First-principles data

Compound	Symmetry	Case	measured	Functional	Computed electronic band gap [eV]
NiFe2As2Te4	P21/c	-	-	hybrid DFT (HSE06)	0.70
SnPdMgAg	No. 216	-	-	DFT (PBEsol)	0.00
VBi2Te4	No. 166	-	-	r2SCAN+rVV10	0.57
Sr3Hg	Fm-3m	-	-	PBE+D3	0.00
beta-Y2Si2O7	C2/m	-	-	HSE06@PBE	6.69
SnGaSrH	No. 156	-	-	DFT-LDA	0.43
Cs2PbCuF6	I4/mmm	-	-	DFT (r2SCAN)	1.16
SnSiO4	No. 82	-3.6% strain along [001], no Poisson relaxation	-	HSE06@PBE	5.13
beta-gallium selenide	No. 194	-	band gap 2.0 eV	GW (G0W0 from r2SCAN)	2.21
hexagonal CsNiF3	P63/mmc	-	-	hybrid DFT (HSE06)	6.19
AgMgAs	No. 216	-	-	hybrid DFT (HSE06)	0.17
zinc-blende AlAs	F-43m	+1.5% uniaxial strain along [110]	unstrained AlAs (F-43m): band gap 2.16 eV	HSE06@PBE	2.00